Q: What does r2SCAN give for Hg₂Zn₄S₃Se₃ (No. 156) (ε_[0001] = -2%, uniaxial) (remark: without LO-TO splitting)?
A: The highest Γ-point phonon frequency is 338 1/cm.

Task: estimate the r2SCAN result for a (101) slab of Sc₃GeN (No. 127) (7.1 Å thin film).
Answer: mean nearest-neighbour (NN) spacing 2.221 Å, height difference between the highest and lowest nuclei in the film 6.597 Å and shortest interatomic contact 1.948 Å

Q: What does MACE-MPA-0 (machine-learned potential) give for corundum-type In₂S₃ (-2% (112̄0) biaxial strain)?
A: The strain energy per atom is 6.004 meV atom⁻¹ and the mean in-plane stress (negative in compression) is -2.173 GPa.

Q: What does r2SCAN give for LaYCoCu (No. 38)?
A: The real dielectric function ε_1(633 nm) is -3.0 and the dielectric loss factor ε″ at 633 nm wavelength is 18.

Q: What does r2SCAN give for cubic Sc2O3 (Ia-3)?
A: The specific heat capacity at 300 K is 0.693 J g⁻¹ K⁻¹.

Q: What does r2SCAN give for La3CoGe (P21/m)?
A: The bare conduction-electron plasma energy E_p is 2.52 eV, the minimum unscreened plasma energy over polarizations is 2.03 eV, the energy of the lowest-lying plasmon is 11.93 eV, the absorptance averaged over the solar spectrum in the opaque limit is 46 %, the visible light transmittance of a 10 nm film is 21 % and the width of the hyperbolic frequency range is 0.00 eV.

Q: What does r2SCAN give for ScCu4In (F-43m)?
A: The imaginary dielectric function ε_2 (interband only) at 0.5 eV is 0.01, the imaginary dielectric function ε_2 (interband only) at 0.75 eV is 8.9, the imaginary dielectric function ε_2 (interband only) at 1 eV is 47, the imaginary dielectric function ε_2 (interband only) at 1.25 eV is 91, the imaginary dielectric function ε_2 (interband only) at 1.5 eV is 75 and the imaginary dielectric function ε_2 (interband only) at 2 eV is 26.

Q: What does HSE06 + SOC give for the junction between ZnₓCd₁₋ₓSe (x = 0.1875) and AlP₁₋ₓSbₓ (x = 0.75) grown on GaSb(110) (remark: this method failed a lab check: barrier for electrons)?
A: The CBM of the second layer relative to the first layer is 1.014 eV.

Q: What does r2SCAN + SOC give for rhombohedral CsGeBr₃?
A: The valence-band spin-splitting energy is 9 meV, the k-linear spin-splitting coefficient of the valence band is 0.40 eV Å, the conduction-band split-off energy is 0.15 eV, the conduction-band spin splitting is 0.00 meV and the conduction-band spin-splitting constant α is 0.08 eV Å.

Task: estimate the r2SCAN+U result for Na₂USe₃ (No. 12).
Answer: D_calc 5.45 g cm⁻³ and decomposition energy ΔE_d (compound minus competing phases) -66 meV atom⁻¹

Task: estimate the r2SCAN result for Ba2GaSi (Amm2) (remark: metallic, and in good metals electrons carry most of the heat).
Answer: κ_e at 300 K (Wiedemann–Franz, PBEsol) 4.4 W/m-K, Pugh's ratio B/G 1.55, speed of sound (longitudinal) 3.40 km/s, shear-wave speed c_s 2.00 km/s, mean sound speed 2.22 km/s, Debye temperature θ_D 204 K and glass limit of κ_lat 0.39 W/m-K

Task: estimate the r2SCAN+D3(BJ) result for FrScTe₂ (No. 194).
Answer: static dielectric constant ε_0 14.0

Q: What does r2SCAN give for Ag₄B₄TeSSe₆ (No. 1)?
A: The mean atomic volume is 19.2 Å³/atom.

Q: What does r2SCAN+rVV10 with HSE06 band edges give for an antimony vacancy (V_Sb) in trigonal Ge₂Sb₂Te₅ (growth conditions giving the lowest defect formation energy)?
A: The E_form (E_F at midgap) is -0.79 eV.

Task: estimate the LDA result for CoCu₃Al₆ (No. 156) (remark: doubtful: it includes the strain energy of another functional's geometry).
Answer: formation energy per atom -0.35 eV atom⁻¹

Q: What does r2SCAN give for SrBr₂·H₂O (No. 62)?
A: The mean atomic volume is 19.0 Å³/atom.

Task: estimate the RPA, on RPBE's structures result for a (131) slab of ScRh₅ (No. 65).
Answer: RPA adsorption energy of CO -1.79 eV

Task: estimate the r2SCAN result for Ca7GeTe8F48 (Imm2).
Answer: D_calc 3.13 g cm⁻³, decomposition energy ΔE_d (compound minus competing phases) 107 meV atom⁻¹ and E_coh 4.04 eV atom⁻¹

Task: estimate the r2SCAN result for a (101̄1) slab of RuIr₂Si₂ (No. 164) (11.4 Å thin film).
Answer: calculated band gap 0.00 eV

Q: What does r2SCAN+U give for MnGeO₂(BO₃) (No. 14)?
A: The D_calc is 3.99 g cm⁻³ and the decomposition energy ΔE_d (compound minus competing phases) is 141 meV atom⁻¹.

Task: estimate the r2SCAN result for Nb₂Ru₃In₂ (No. 166).
Answer: formation energy per atom -0.28 eV atom⁻¹

In the lab, C8H6O4S2W (P-1) shows a volume of 13.60 Å³/atom (100 K, diffraction).
Q: What does r2SCAN+rVV10 give for C₈H₆O₄S₂W (No. 2)?
A: The mean atomic volume is 13.0 Å³/atom.

Q: What does r2SCAN+rVV10 give for C₁₈H₁₀Br₂N₂O₄ (No. 14)?
A: The per-atom electron population of the occupied C(2p) states is 2.6, the occupied C 2p band centre relative to the VBM is -5.41 eV, the per-atom electron population of the occupied H(1s) states is 0.6, the occupied H 1s band centre relative to the VBM is -6.30 eV, the per-atom electron population of the occupied O(2p) states is 4.6 and the occupied O 2p band centre relative to the VBM is -4.38 eV.

Task: estimate the r2SCAN+U result for MgFeAlO₄ (No. 91).
Answer: largest sphere-integrated spin magnetic moment 4.02 μ_B and energy of the lowest competing magnetic order relative to the lowest altermagnetic order -8.0 meV per magnetic atom